Simulation summary

PbCrO₄ [I4₁/amd, no. 141]
functional: HSE06
theoretical minimum vertical gap between the valence and conduction bands: 2.68 eV
experiment: PbCrO4 (P21/c): optical gap 2.3 eV (at room temperature, by optical absorption, on a natural crystal)

C₁₄H₂₂CoN₄O₁₀ [P1̄, no. 2]
functional: HSE06
theoretical minimum vertical gap between the valence and conduction bands: 4.46 eV

C₁₀H₁₀Cl₂Cr₂N₂O₆ [P2₁/c, no. 14]
functional: HSE06
theoretical minimum vertical gap between the valence and conduction bands: 3.94 eV
theoretical fundamental gap including spin–orbit effects: 3.89 eV

RbSn₃As₃ [Pnma, no. 62]
functional: HSEsol
theoretical minimum vertical gap between the valence and conduction bands: 1.26 eV
theoretical fundamental gap including spin–orbit effects: 1.08 eV
density ρ: 5.31 g/cc
E_compound − E_competing phases: -54 meV/atom

K₃Y₃PuS₈ [R3̄m, no. 166]
functional: r2SCAN+rVV10
theoretical minimum vertical gap between the valence and conduction bands: 0.98 eV

aragonite-type BaCO₃
functional: PBE0
theoretical minimum vertical gap between the valence and conduction bands: 7.05 eV

Tl₂Mg₃Cl₈ [C2/m, no. 12]
functional: HSE06
theoretical minimum vertical gap between the valence and conduction bands: 5.36 eV
theoretical fundamental gap including spin–orbit effects: 4.86 eV
theoretical min. direct gap (incl. SOC): 4.97 eV

C16H16CuN2O5 [P-1]
functional: HSE06
theoretical minimum vertical gap between the valence and conduction bands: 3.83 eV